Simulation summary

orthorhombic ZnGeN$_{2}$ (Pna2$_{1}$, no. 33) / r2SCAN shifted to the HSE06 gap / refractive index at long wavelengths: 2.24 / electronic permittivity: 5.01 / refractive index at 589 nm: 2.31 / birefringence at long wavelengths: 0.020 / birefringence at 589 nm: 0.023 / Abbe number: 23 [measured: ZnGeN2 (Pna21): refractive index 2.46 (film, at 632.8 nm, along c, ellipsometry)]
TlPb$_{2}$LaS$_{4}$ (P2/m, no. 10) / r2SCAN+rVV10 shifted to the HSE06 gap / refractive index at long wavelengths: 3.10 / electronic permittivity: 9.63 / refractive index at 589 nm: 3.54 / birefringence at long wavelengths: 0.064 / birefringence at 589 nm: 0.117 / onset of direct absorption at 1 per μm: 1.51 eV
C$_{2}$H$_{3}$Cd$_{2}$N$_{3}$O$_{5}$S (C2/c, no. 15) / r2SCAN+rVV10 shifted to the HSE06 gap / refractive index at long wavelengths: 1.72 / electronic permittivity: 2.94 / refractive index at 589 nm: 1.74 / birefringence at long wavelengths: 0.107 / birefringence at 589 nm: 0.114 / Abbe number: 50
AgPd$_{3}$Cl$_{8}$ (C2/m, no. 12) / r2SCAN+rVV10 shifted to the HSE06 gap / refractive index at long wavelengths: 2.40 / electronic permittivity: 5.77 / birefringence at long wavelengths: 1.100 / birefringence at 589 nm: 0.988 / onset of direct absorption at 1 per μm: 1.66 eV / theoretical onset above band gap: 0.25 eV
Cs$_{4}$La$_{3}$YS$_{8}$ (R$\bar{3}$m, no. 166) / r2SCAN+rVV10 shifted to the HSE06 gap / refractive index at long wavelengths: 2.15 / electronic permittivity: 4.61 / refractive index at 589 nm: 2.25 / birefringence at long wavelengths: 0.071 / birefringence at 589 nm: 0.089 / Abbe number: 15
Eu$_{2}$YTaO$_{7}$ (Cmcm, no. 63) / r2SCAN shifted to the HSE06 gap / refractive index at long wavelengths: 1.99 / electronic permittivity: 3.98 / refractive index at 589 nm: 2.04 / birefringence at long wavelengths: 0.110 / birefringence at 589 nm: 0.134 / Abbe number: 27
CsK$_{3}$Bi$_{2}$O$_{5}$ (Cm, no. 8) / r2SCAN shifted to the HSE06 gap / refractive index at long wavelengths: 1.83 / electronic permittivity: 3.36 / refractive index at 589 nm: 1.89 / birefringence at long wavelengths: 0.078 / birefringence at 589 nm: 0.090 / Abbe number: 19
KRhTe$_{2}$ (P$\bar{3}$m1, no. 164) / r2SCAN shifted to the HSE06 gap + SOC / refractive index at long wavelengths: 3.49 / electronic permittivity: 12.1 / refractive index at 589 nm: 3.92 / birefringence at long wavelengths: 0.837 / birefringence at 589 nm: 1.496 / onset of direct absorption at 1 per μm: 1.38 eV
BaLuAgSe$_{2}$S (Cmcm, no. 63) / r2SCAN+rVV10 shifted to the HSE06 gap / refractive index at long wavelengths: 2.53 / electronic permittivity: 6.40 / refractive index at 589 nm: 2.69 / birefringence at long wavelengths: 0.053 / birefringence at 589 nm: 0.074 / onset of direct absorption at 1 per μm: 2.73 eV
Cs$_{8}$H$_{3}$Br$_{4}$Cl (R$\bar{3}$m, no. 166) / r2SCAN+rVV10 shifted to the HSE06 gap / refractive index at long wavelengths: 1.64 / electronic permittivity: 2.68 / refractive index at 589 nm: 1.67 / birefringence at long wavelengths: 0.006 / birefringence at 589 nm: 0.008 / Abbe number: 28
CsRb(ClO$_{3}$)$_{2}$ (C2/c, no. 15) / r2SCAN shifted to the HSE06 gap / refractive index at long wavelengths: 1.55 / electronic permittivity: 2.40 / refractive index at 589 nm: 1.56 / birefringence at long wavelengths: 0.142 / birefringence at 589 nm: 0.149 / Abbe number: 58
InGeS$_{3}$ (C2/m, no. 12) / r2SCAN+rVV10 shifted to the HSE06 gap / refractive index at long wavelengths: 2.69 / electronic permittivity: 7.22 / refractive index at 589 nm: 2.86 / birefringence at long wavelengths: 0.066 / birefringence at 589 nm: 0.082 / onset of direct absorption at 1 per μm: 1.75 eV
YAuSe$_{2}$ (Pc, no. 7) / r2SCAN shifted to the HSE06 gap / refractive index at long wavelengths: 3.46 / electronic permittivity: 12.0 / refractive index at 589 nm: 4.25 / birefringence at long wavelengths: 0.800 / birefringence at 589 nm: 1.105 / onset of direct absorption at 1 per μm: 1.61 eV
IrSiS (P2$_{1}$/c, no. 14) / r2SCAN shifted to the HSE06 gap / refractive index at long wavelengths: 3.50 / electronic permittivity: 12.3 / refractive index at 589 nm: 4.08 / birefringence at long wavelengths: 0.137 / birefringence at 589 nm: 0.319 / onset of direct absorption at 1 per μm: 1.95 eV
marcasite-type NiSe$_{2}$ (Pnnm, no. 58) / r2SCAN shifted to the HSE06 gap / refractive index at long wavelengths: 3.73 / electronic permittivity: 13.9 / refractive index at 589 nm: 4.82 / birefringence at long wavelengths: 0.317 / birefringence at 589 nm: 0.640 / onset of direct absorption at 1 per μm: 1.79 eV
CoF2 (Pnma) / r2SCAN+U shifted to the HSE06 gap / refractive index at long wavelengths: 1.53 / electronic permittivity: 2.34 / refractive index at 589 nm: 1.54 / birefringence at long wavelengths: 0.050 / birefringence at 589 nm: 0.052 / Abbe number: 67 [measured: CoF2 (P42/mnm): refractive index 1.52 (at 589 nm, in the basal plane); CoF2 (rutile, P42/mnm): electronic permittivity 2.25 (single crystal, in the basal plane, 300 K, infrared reflectivity)]
Cs$_{3}$Pu$_{2}$Br$_{9}$ (P$\bar{3}$m1, no. 164) / r2SCAN+rVV10 shifted to the HSE06 gap / refractive index at long wavelengths: 1.74 / electronic permittivity: 3.04 / refractive index at 589 nm: 1.77 / birefringence at long wavelengths: 0.006 / birefringence at 589 nm: 0.007 / Abbe number: 38
BaZn2Si2O7 (Cmcm) / r2SCAN shifted to the HSE06 gap / refractive index at long wavelengths: 1.66 / electronic permittivity: 2.76 / refractive index at 589 nm: 1.68 / birefringence at long wavelengths: 0.034 / birefringence at 589 nm: 0.036 / Abbe number: 60
Rb$_{2}$U$_{3}$OsO$_{12}$ (C2/m, no. 12) / r2SCAN shifted to the HSE06 gap / refractive index at long wavelengths: 2.08 / electronic permittivity: 4.32 / refractive index at 589 nm: 2.23 / birefringence at long wavelengths: 0.068 / birefringence at 589 nm: 0.080 / onset of direct absorption at 1 per μm: 2.23 eV
Cu$_{2}$ZrSeS$_{2}$ (C2/m, no. 12) / r2SCAN shifted to the HSE06 gap / refractive index at long wavelengths: 3.00 / electronic permittivity: 9.01 / refractive index at 589 nm: 3.46 / birefringence at long wavelengths: 0.180 / birefringence at 589 nm: 0.569 / onset of direct absorption at 1 per μm: 1.54 eV
KTl2InCl6 (R-3) / r2SCAN+rVV10 shifted to the HSE06 gap / refractive index at long wavelengths: 1.83 / electronic permittivity: 3.37 / refractive index at 589 nm: 1.88 / birefringence at long wavelengths: 0.006 / birefringence at 589 nm: 0.006 / Abbe number: 29
C5H4O2 (Pna21) / r2SCAN+rVV10 shifted to the HSE06 gap / refractive index at long wavelengths: 1.77 / electronic permittivity: 3.14 / refractive index at 589 nm: 1.83 / birefringence at long wavelengths: 0.224 / birefringence at 589 nm: 0.244 / Abbe number: 17
LaMnN$_{3}$ (C2/m, no. 12) / r2SCAN shifted to the HSE06 gap / refractive index at long wavelengths: 3.00 / electronic permittivity: 8.97 / refractive index at 589 nm: 3.54 / birefringence at long wavelengths: 0.988 / birefringence at 589 nm: 1.529 / onset of direct absorption at 1 per μm: 2.36 eV
U$_{3}$O$_{8}$ (Cmmm, no. 65) / r2SCAN+U shifted to the HSE06 gap / refractive index at long wavelengths: 2.22 / electronic permittivity: 4.92 / refractive index at 589 nm: 2.31 / birefringence at long wavelengths: 0.172 / birefringence at 589 nm: 0.200 / onset of direct absorption at 1 per μm: 2.76 eV